DFT results

formula  space group  functional  volume per atom [Å^3/atom]  observed
thallium protactinium selenide Tl<sub>5</sub>PaSe<sub>5</sub>  C2/m  r2SCAN+rVV10  31.9  -
ScPtSi3  P2/m  r2SCAN meta-GGA  16.9  -
Ba<sub>2</sub>Nd<sub>2</sub>Cu<sub>2</sub>Ti<sub>2</sub>O<sub>11</sub>  P4/mmm  r2SCAN meta-GGA  12.7  volume = 12.70 Å³/atom (diffraction)
AsSeCl  R3m  rev-vdW-DF2  24.3  -
Er3Ga5  Pnma  r2SCAN meta-GGA  20.3  -
Sc5Sn3  P63/mcm  r2SCAN meta-GGA  23.4  volume = 22.85 Å³/atom (diffraction)
potassium thallium lead chloride KTlPb<sub>2</sub>Cl<sub>8</sub>  P2/m  r2SCAN+rVV10  30.6  -
Mg<sub>2</sub>Al<sub>2</sub>S<sub>3</sub>Te<sub>2</sub>  P-3m1  MACE-MPA-0+D3(BJ) (machine-learned potential)  23.8  -